Simulation summary

YIrGe2 (space group Immm, #71), neutral V_Ge defect, 4i site at (0, 0, 0.42), Ge-rich conditions by DFT-r2SCAN => defect formation energy 2.37 eV
LaMoS3 (space group Pnma, #62) by r2SCAN+rVV10 => highest magnetic moment on any atom 1.05 Bohr magnetons, net magnetization 0.00 T, magnetic energy difference ΔE = E_other − E_FM (lowest-energy other order) -132.4 meV per magnetic atom
Ba3Ge2Si2 (space group Immm, #71), Al_Si defect, substituted fraction x = 1/10 by DFT-HSE06 => density of states N(E) averaged over approximately E_F ± 0.4 eV 0.418 states/eV per atom
Rb2Zn3Se4 (space group Ibam, #72) by r2SCAN+rVV10 => rubidium electric field gradient (V_zz) 1.24 ×10²¹ V/m², electric field gradient asymmetry η at the rubidium nucleus 0.47, Rb NQCC (absolute value) 3.99 MHz, highest NQR transition frequency for Rb 2.07 MHz, selenium electric field gradient (V_zz) -8.19 ×10²¹ V/m², electric field gradient asymmetry η at the selenium nucleus 0.81
AgTe2S (space group Cm, #8) by rVV10 => density of states N(E) averaged over approximately E_F ± 0.2 eV 0.454 states/eV per atom, mean Fermi velocity ⟨v_F⟩ 4.357 10⁵ m/s
CrB-type YGe, (001) plane strained biaxially by +0.8% by DFT-HSE06 => calculated bandgap 0.00 eV; vs measured: unstrained YGe (Cmcm): band gap 0 eV (metallic, no gap)
MnPd3Ni4 (space group I4/mmm, #139) by PBEsol+DMFT => largest lasting magnetic moment of any d shell in the paramagnetic regime 3.807 Bohr magnetons, largest instantaneous d-shell magnetic moment 3.920 Bohr magnetons
Zr3Ti3Sn2Ge (space group P-62m) by DFT-r2SCAN => formation enthalpy -0.66 eV/atom
calcium zinc phosphate (space group P-1, #2), holes by r2SCAN + SOC (remark: The holes are so heavy that they may hop rather than move in bands, which the calculation assumes) => thermoelectric power at room temperature and a carrier density of 1e+18 cm⁻³ 717 uV/K, thermoelectric power at room temperature and a carrier density of 1e+19 cm⁻³ 518 uV/K, thermoelectric power at room temperature and a carrier density of 1e+20 cm⁻³ 320 uV/K, thermoelectric power at room temperature and a carrier density of 1e+21 cm⁻³ 120 uV/K
tetragonal ScPO4(110) with a tetragonal MgF2(100) overlayer, lattice match 2 by r2SCAN+rVV10 with HSE06 band edges => valence band offset (film relative to the substrate) -1.73 eV, conduction band offset (film relative to the substrate) 1.19 eV
B4 zinc monoxide, S_O-F_O associate by DFT-HSE06 (remark: the host may rearrange around S_O(+2)) => E_b for Fermi energy at the valence band edge (energy cost of separating the pair) -0.13 eV
BaBi2O5 (space group Cmcm, #63) by HSE06 + SOC => relaxation-time-normalized electrical conductivity of the undoped crystal parallel to the c axis at room temperature 9.8 ×10¹⁸ per Ω m s, relaxation-time-normalized electrical conductivity of the undoped crystal parallel to the c axis at 600 K 21 ×10¹⁸ per Ω m s, relaxation-time-normalized electrical conductivity of the undoped crystal parallel to the c axis at 900 K 33 ×10¹⁸ per Ω m s
Na2TlCaF8 (space group Pmmm, #47) by DFT-r2SCAN => atomic volume 13.1 Å³ per atom
SrPbGeO4 (space group P2_12_12_1, #19) by r2SCAN shifted to the HSE06 gap + SOC => static refractive index n(0) 1.99, electronic contribution to the dielectric constant 3.96, index of refraction n for 589 nm light 2.05, long-wavelength Δn 0.015, birefringence at a wavelength of 589 nm 0.020, Abbe number (ν_d) 24
alpha-spodumene (LiAlSi2O6), V_Si defect by r2SCAN with HSE06 band edges (remark: further charges may be stable) => (3+/2+) charge transition level above the VBM 0.84 eV, (3+/2+) charge transition level below the CBM 6.70 eV, (2+/+) charge transition level above the VBM 1.38 eV, (2+/+) charge transition level below the CBM 6.16 eV, (+/0) charge transition level above the VBM 2.15 eV, (+/0) charge transition level below the CBM 5.40 eV
Y3Mg3Rh2Ir (space group P-62m, #189) by DFT-r2SCAN => yttrium electric field gradient (V_zz) -1.04 ×10²¹ V/m², electric field gradient asymmetry η at the yttrium nucleus 0.32, magnesium electric field gradient (V_zz) 0.79 ×10²¹ V/m², electric field gradient asymmetry η at the magnesium nucleus 0.80, Mg NQCC (absolute value) 3.81 MHz, highest NQR transition frequency for Mg 1.04 MHz
molybdenum(IV) telluride (space group P6_3mc, #186) by r2SCAN+rVV10 shifted to the HSE06 gap => real part of the refractive index at 589 nm with the electric field perpendicular to c 5.02, refractive index for 589 nm light polarised parallel to the c-axis 4.17; vs measured: MoTe2 (2H, P63/mmc): refractive index 4.9 (single crystal, in the basal plane, 77 K, long-wavelength limit, n-type), refractive index 3.3 (at 1550 nm, along c, spectroscopic ellipsometry)
Ba2LaSbO6 (space group C2/m) by DFT-r2SCAN => hole effective mass at 11° from the normal to the ab plane 4.4 m₀, hole effective mass at 11° from the a axis 4.7 m₀, hole mass along the b-axis 5.4 m₀
LuSi on CdS(000-1) by DFT-r2SCAN => interfacial energy per unit area (γ_int) -2.09 J/m^2
Li2SnSiTe4 (space group I-42m, #121) by DFT-r2SCAN => atomic volume 29.2 Å³ per atom
Cs3KI4 (space group Cmmm, #65) by r2SCAN+rVV10 => formation enthalpy -1.73 eV/atom
La5AgSe8 (space group I-4, #82) by r2SCAN + SOC => Seebeck coefficient along a at zero doping and T = 900 K -135 uV/K, S_c (undoped, 900 K) -923 uV/K
Na5MnS4 (space group Pmmn) by r2SCAN shifted to the HSE06 gap => calculated onset energy in excess of the band gap E_g 0.09 eV, photon energy at which the direct absorption coefficient reaches 10 μm⁻¹ 1.45 eV, direct optical absorption coefficient α at λ = 589 nm 12 per μm, theoretical maximum power conversion efficiency of a 0.5 μm thick solar cell from direct absorption 28.2 %
BeTe (space group F-43m), -1.2% biaxial strain in the (110) plane by DFT-HSE06 => calculated smallest direct gap 4.342 eV; vs measured: unstrained BeTe (F-43m): smallest direct gap 4.1 eV (298 K)